tantalum niobium vanadium oxide TaNbV$_2$O$_{10}$ in Pm, -2.4% biaxial strain in the (100) plane
functional: DFT (PBEsol)
low-frequency dielectric constant: 20.8

sodium carbonate in Cc
functional: DFT (PBEsol)
low-frequency dielectric constant: 7.0
measured: Na2CO3 (C2/m): static permittivity = 8.4 (at 1 kHz)

BaCaMg4Bi4 in P2/m
functional: r2SCAN+rVV10
low-frequency dielectric constant: 16.9

CdSc2O4 in Fd-3m
functional: DFT (PBEsol)
low-frequency dielectric constant: 16.5

gallium phosphide in R$\bar{3}$m, -2.4% biaxial strain in the (10-10) plane, other dimensions held
functional: DFT (PBE)
remark: doubtful
low-frequency dielectric constant: 13.4
measured: unstrained GaP (F-43m): static permittivity = 11 (298 K)

dolomite-type SrB2SnO6 in R-3, +2% biaxial strain in the (0001) plane
functional: DFT (PBE)
low-frequency dielectric constant: 10.0

magnesium cadmium zinc sulfide Mg$_3$CdZn$_2$S$_6$ in P3m1
functional: DFT (PBEsol)
low-frequency dielectric constant: 8.0

scandium indium gallium oxide Sc$_2$InGaO$_6$ in R3, +1.5% uniaxial strain along [1-100]
functional: r2SCAN meta-GGA
low-frequency dielectric constant: 16.7

NaLi5As2 in P4/mmm
functional: r2SCAN meta-GGA
low-frequency dielectric constant: 28.1

ZrPtGe in F-43m
functional: DFT (PBEsol)
low-frequency dielectric constant: 20.8

scandia in P$\bar{3}$m1
functional: DFT (PBEsol)
low-frequency dielectric constant: 25.9
measured: Sc2O3 (Ia-3): static permittivity = 14

rhombohedral lithium niobate in R3c
functional: r2SCAN meta-GGA
low-frequency dielectric constant: 34.4
measured: static permittivity = 28 (single crystal, along polar axis)

KO$_3$Cl phase II in R3m
functional: DFT (PBEsol)
low-frequency dielectric constant: 5.7
measured: KO3Cl (P21/m): static permittivity = 5.1 (298 K, at 60 MHz)

lithium tungsten oxide Li$_4$WO$_5$ in P$\bar{1}$
functional: HSE06 hybrid DFT
low-frequency dielectric constant: 21.4

rubidium strontium hafnium oxide Rb$_2$SrHfO$_4$ in Pc
functional: r2SCAN meta-GGA
low-frequency dielectric constant: 6.2

zabuyelite (lithium carbonate)
functional: r2SCAN meta-GGA
low-frequency dielectric constant: 5.2
measured: static permittivity = 4.9 (monoclinic, at 166 kHz)

Cs3Br2Cl in P-3m1
functional: DFT-LDA
low-frequency dielectric constant: 7.4

cesium hexafluorogermanate in P$\bar{3}$m1
functional: r2SCAN meta-GGA
low-frequency dielectric constant: 6.1

cubic potassium fluorosilicate
functional: DFT (PBE)
low-frequency dielectric constant: 6.4

rutile SnO2 in P42/mnm
functional: DFT-LDA
remark: doubtful
low-frequency dielectric constant: 11.8
measured: static permittivity = 14 (cassiterite, natural mineral grains)

barium hafnium titanium oxide Ba$_2$HfTiO$_6$ in Fm$\bar{3}$m
functional: DFT (PBEsol)
low-frequency dielectric constant: 84.7
measured: BaHf0.5Ti0.5O3 (alloy, Pm-3m): static permittivity = 90 (film, approximate, after 700 °C anneal, on TiN)

rock-salt calcium sulfide, -1.2% biaxial strain in the (111) plane
functional: DFT (PBE)
low-frequency dielectric constant: 11.8
measured: unstrained CaS (Fm-3m): static permittivity = 9.3

corundum-type indium(III) oxide in R$\bar{3}$c, -2% biaxial strain in the (0001) plane
functional: DFT (PBE)
remark: doubtful
low-frequency dielectric constant: 12.8

PbCl2-type calcium fluoride
functional: HSE06 hybrid DFT
low-frequency dielectric constant: 11.8
measured: CaF2 (Fm-3m): static permittivity = 6.64 (303 K)